Calculated properties

monoclinic WCaSr<sub>2</sub>O<sub>6</sub> by DFT-HSE06 => theoretical least direct gap 4.76 eV; vs lab value: band gap 3.6 eV (powder, diffuse reflectance)
RhGeTe (space group Pbca) by DFT-HSE06 => theoretical least direct gap 0.81 eV, theoretical band gap with spin-orbit coupling 0.65 eV, theoretical least direct gap with spin-orbit coupling 0.69 eV